crystal	symmetry	system	lab value	theory	remark	result
La2Ag3Zn4Ga	#115	-	-	r²SCAN	-	energy above the convex hull 71 meV atom⁻¹; cohesive energy of the solid 2.83 eV per atom; electronic density of states at the Fermi level N(E_F) 0.68 per eV per atom; bare linear specific-heat coefficient γ_b 16.1 mJ/(mol K²); crystallographic density D_x 7.48 g cm⁻³
ScTiCu4InGa	#123	-	-	PBEsol+DMFT	-	Sommerfeld coefficient 21.576 mJ/(mol K²)
Zn2GaO3(NO3)	#14	-	-	PET-MAD, harmonic, on a structure that the potential relaxed and DFT didn't	-	upper-to-lower edge frequency ratio of the lowest phonon band gap (machine-learning potential, 1 if no gap) 1.22; ZPE (MLIP) 81.2 meV atom⁻¹; harmonic lattice entropy at 298 K from ML force field phonons 208 J/(mol K)
dimagnesium titanate (Mg2TiO4)	#91	-	density = 3.52 g/cm³ (tetragonal); Mg2TiO4 (Fd-3m): heat capacity = 129 J/(mol K) (298 K); Mg2TiO4 (cubic inverse spinel, Fd-3m): bulk modulus = 166 GPa (powder, 300 K, high-pressure XRD)	r²SCAN	-	V(300 K) 10.85 Å³ per atom; theoretical density at a temperature of 300 K 3.51 g cm⁻³; static bulk modulus 160 GPa; bulk modulus (0 K) 155 GPa; bulk modulus (300 K) 153 GPa; constant-pressure heat capacity at room temperature 129.5 J/(mol K)
CsCa3Cu4Cl12	#155	-	-	r2SCAN+U+rVV10	-	energy above the convex hull 100 meV atom⁻¹; electronic density of states at the Fermi level N(E_F) 0.66 per eV per atom; bare linear specific-heat coefficient γ_b 31.2 mJ/(mol K²); crystallographic density D_x 2.72 g cm⁻³
Pt7Ni	Fm-3m	+2% biaxial strain in the (001) plane	-	PBEsol+DMFT	-	Sommerfeld coefficient 31.904 mJ/(mol K²)
HfNbAs2Te2	#44	-	-	r²SCAN	-	energy above the convex hull 91 meV atom⁻¹; cohesive energy of the solid 4.56 eV per atom; electronic density of states at the Fermi level N(E_F) 0.38 per eV per atom; bare linear specific-heat coefficient γ_b 5.28 mJ/(mol K²); crystallographic density D_x 8.45 g cm⁻³; ΔH_f (incl. SOC) -0.706 eV per atom
Y3Al4Ge2	C2/m	-	-	r²SCAN	-	energy above the convex hull 59 meV atom⁻¹; cohesive energy of the solid 4.45 eV per atom; electronic density of states at the Fermi level N(E_F) 0.29 per eV per atom; bare linear specific-heat coefficient γ_b 6.03 mJ/(mol K²); crystallographic density D_x 4.52 g cm⁻³
Fe2Sb3	#167	+1.5% biaxial (0001) strain at constant perpendicular cell length	-	PBEsol+DMFT	-	Sommerfeld coefficient 18.220 mJ/(mol K²)
Ag4ZnPd3O8	#12	-	-	r²SCAN	-	energy above the convex hull 11 meV atom⁻¹; cohesive energy of the solid 3.54 eV per atom; electronic density of states at the Fermi level N(E_F) 0.27 per eV per atom; bare linear specific-heat coefficient γ_b 10.2 mJ/(mol K²); crystallographic density D_x 7.50 g cm⁻³
BT4 (BaTi4O9)	#59	-	-	r²SCAN	-	50 K vibrational entropy 21 J/(mol K); 100 K vibrational entropy 70 J/(mol K); 200 K vibrational entropy 178 J/(mol K); 298 K vibrational entropy 272 J/(mol K); 600 K vibrational entropy 480 J/(mol K); 1000 K vibrational entropy 650 J/(mol K)
cobalt monosilicide (CoSi)	#62	-	CoSi (P213): Sommerfeld coefficient = 1.3 mJ/(mol K²)	r2SCAN+DMFT at 600 K with a fixed double counting, paramagnetic	-	paramagnetic DMFT band gap 0.0 eV; DMFT quasiparticle mass enhancement m*/m_b 1.42; DMFT Sommerfeld coefficient per mole of formula units 3.7 mJ/(mol K²); maximum instantaneous local moment along a single axis (DMFT) 1.31 Bohr magnetons; largest long-lived local moment along one axis in paramagnetic DMFT 0.16 Bohr magnetons
Ti6In2O	#12	-	-	r2SCAN, harmonic, at constant volume	-	C_V(298 K) from r2SCAN harmonic phonons 202.5 J/(mol K)
La6GeSe3S2	#12	-	-	r2SCAN+rVV10	-	energy above the convex hull 20 meV atom⁻¹; cohesive energy of the solid 5.79 eV per atom; electronic density of states at the Fermi level N(E_F) 0.41 per eV per atom; bare linear specific-heat coefficient γ_b 11.5 mJ/(mol K²); crystallographic density D_x 6.04 g cm⁻³
amorphous Hf61Ba39 oxynitride with 44% N	-	-	-	r2SCAN+rVV10	a learned potential made the glass	vibrational contribution to the entropy at room temperature 3.08 k_B per atom; zero-point energy (ZPE) 57.5 meV atom⁻¹
Ba2Ag3In5	#115	-	-	r²SCAN	-	energy above the convex hull 37 meV atom⁻¹; cohesive energy of the solid 2.86 eV per atom; electronic density of states at the Fermi level N(E_F) 0.45 per eV per atom; bare linear specific-heat coefficient γ_b 10.5 mJ/(mol K²); crystallographic density D_x 6.97 g cm⁻³